Computed values

Task: estimate the optB88-vdW result for LaPtPb2Si (I4mm).
Answer: electronic DOS in a window of about ±0.2 eV centered on the Fermi energy 0.403 states/eV per atom

Q: What does r²SCAN+rVV10 shifted to the HSE06 gap give for fluorite-type strontium chloride (Fm-3m)?
A: The E_onset (direct absorption, α = 10/μm) is 7.62 eV, the absorption coefficient at 589 nm from direct transitions is 0.00 per μm and the ideal solar cell efficiency for a 0.5 μm thick absorber with direct absorption only is 0.0 %.

Task: estimate the LAK result for C49 zirconium disilicide.
Answer: cell parameter a 3.706 Å, length of lattice vector b 15.066 Å and length of lattice vector c 3.669 Å
Measurements on it find a = 3.698, b = 14.761, c = 3.665 Å (X-ray powder diffraction, on the paper's own axes).

Q: What does PBE0 give for FePTe (P2₁/c) (lattice parameters set to FeAsTe values)?
A: The lowest ω_opt(Γ) (< 0 if imaginary) is 114.0 1/cm.

Task: estimate the r²SCAN result for Zr₂Ni₂Rh₄B (I4/mmm).
Answer: ρλ product along the least favorable axis 23.2 ×10⁻¹⁶ Ω m² and charge-current spin polarization Pj -5 %

Task: estimate the r²SCAN+rVV10 result for Bi₂GeSe₄ (R-3m).
Answer: ω_max 188 1/cm, phonon band centre 101 1/cm, Debye temperature from the mean phonon frequency 194 K, widest gap in the phonon density of states 0 1/cm, zero-point energy (ZPE) 18.8 meV/atom and specific heat cv at 298 K 0.212 J/(g K)

Q: What does r²SCAN give for the Ga(Zr)–Mg(Zr) complex in monoclinic zirconium dioxide (P2₁/c)?
A: The metastable (3−/2−) thermodynamic transition level above the valence band edge is 0.81 eV.

Task: estimate the r²SCAN result for Y₃Ni₄Ga₂ (C2/m).
Answer: volume-specific absorption cross-section σ_abs/V of a small sphere in H₂O (400–700 nm) 20 μm²/μm³ and volume-specific absorption cross-section σ_abs/V of a small sphere in H₂O (700–1350 nm) 5.9 μm²/μm³

Task: estimate the r²SCAN+U result for SrCr3Ti4O12 (Im-3).
Answer: principal EFG component Vzz at the Sr site 0.00 ×10²¹ V/m², principal EFG component Vzz at the Cr site 1.34 ×10²¹ V/m², asymmetry parameter of the electric field gradient at Cr 0.35, magnitude of CQ(Cr) 4.87 MHz, highest-frequency Cr NQR line 2.48 MHz and principal EFG component Vzz at the Ti site -0.54 ×10²¹ V/m²

Q: What does GGA-PBEsol give for ordered Cs₂NaP₀.₅As₀.₅ (P-6m2) (remark: without LO-TO splitting)?
A: The highest Γ-point phonon frequency is 160 1/cm.

Task: estimate the GGA-PBEsol result for CdAg₂TiS₄ (I-4).
Answer: lowest ω_opt(Γ) (< 0 if imaginary) 31.62 1/cm

Q: What does r²SCAN+SOC give for ordered Mg₀.₅Hg₀.₅Se (Pmn2₁) (remark: The undoped crystal's own electrons and holes change the coefficient by 10 μV/K or more up to 10¹⁸ per cm³ at 900 K, and the second set's often at heavier doping and lower temperature too. Those values hang on the gap, and on giving electrons and holes the same relaxation time. r2SCAN usually makes a gap too narrow. HSE06 gives these bands a gap of 1.28 eV)?
A: The σa/τ (undoped, 600 K) is 0.0014 ×10¹⁸ per Ω m s, the σa/τ (undoped, 900 K) is 0.039 ×10¹⁸ per Ω m s, the σb/τ (undoped, 600 K) is 0.00081 ×10¹⁸ per Ω m s, the σb/τ (undoped, 900 K) is 0.023 ×10¹⁸ per Ω m s, the σcc/τ at zero doping and T = 600 K is 0.00079 ×10¹⁸ per Ω m s and the σcc/τ at zero doping and T = 900 K is 0.023 ×10¹⁸ per Ω m s.

Task: estimate the r²SCAN result for Cs₆U₅O₁₂(AsO₄)₄ (P-1).
Answer: calculated min. direct gap 2.41 eV and calculated band gap in the presence of spin-orbit coupling 2.08 eV

Q: What does DD-RSH-CAM give for a neutral V(Al) center (site 1 of 2) in ordered In₀.₂Al₀.₈N (Imm2) (50-site supercell) (remark: doubtful)?
A: The calculated maximum bandgap in the neighbourhood of the Fermi energy is 1.852 eV.
As measured, In0.2Al0.8N (alloy, P63mc) has a band gap of 4.24 eV (film, along c, 300 K, spectroscopic ellipsometry).

Task: estimate the vdW-DF result for La₅Cu₄Zn (P4/mmm).
Answer: calculated band gap 0.0 eV

Q: What does r²SCAN give for crystalline NbTiC₂ on top of a-HfSiO₄, interfacial oxygen 4.5 nm⁻² (remark: a learned potential made the glass; this method failed its lab check)?
A: The gate electrode EWF is 4.025 eV.